Experimental results

When TmIn3 (Pm-3m, Z = 1, diffraction) is measured, the unit cell volume is 94.13 Å³, or 23.53 Å³ per atom. When Mg2Ge (CaF2 type, Fm-3m, 12 atoms per cell, powder X-ray diffraction) is measured, the unit cell volume is 259.6 Å³, or 21.63 Å³ per atom.